Simulation summary

O2 Sn1 [P-3m1, #164], 2D sheet, 2 layers by PBE+D3(BJ) -> cleavage energy 0.34 J m⁻²
B2 Ba1 O6 Pt1 [R-3, #148], temperature: 300 by Boltzmann equation in PET-OMat (on a structure that the potential relaxed and DFT didn't) -> average lattice thermal conductivity at 300 K from the Boltzmann transport equation with a machine-learned potential 6.00 W/(m·K), lattice thermal conductivity along the most conductive direction at 300 K from the Boltzmann transport equation with a machine-learned potential 6.90 W/(m·K), Boltzmann-transport lattice thermal conductivity κ$_{l}$ along the poorest-conducting direction at 300 K from a machine-learned force field 4.10 W/(m·K), κ$_{L}$ anisotropy (max/min) at 300 K from the phonon BTE with an ML potential 1.70, direction-averaged LTC in the isotopically pure limit at 300 K (MLP-based phonon BTE) 6.10 W/(m·K), mean relative phonon linewidth at 300 K (BTE, machine-learning potential) 1.5 %
Zr7Sn [P-6m2] by a learned potential, quasi-harmonic to first order, on a structure that the potential relaxed and DFT didn't -> mean linear thermal expansivity at 300 K calculated with a machine-learned force field (MLFF) 7.3 ppm/K, average linear CTE (300–1000 K, MLIP) 7.5 ppm/K, MLIP-predicted mode-averaged Gruneisen parameter at T = 300 K 1.26, thermal pressure coefficient at 300 K from a machine-learning potential 2.24 MPa/K, MLIP-predicted coefficient of thermal expansion α$_{a}$ at 300 K 7.0 ppm/K, linear thermal expansion coefficient along the b axis at 300 K from a machine-learned potential 7.0 ppm/K
3R-AgScO$_{2}$ by HSE06 -> computed band gap E$_{g}$ 3.53 eV [expt.: optical gap = 3.8 eV (powder, diffuse reflectance)]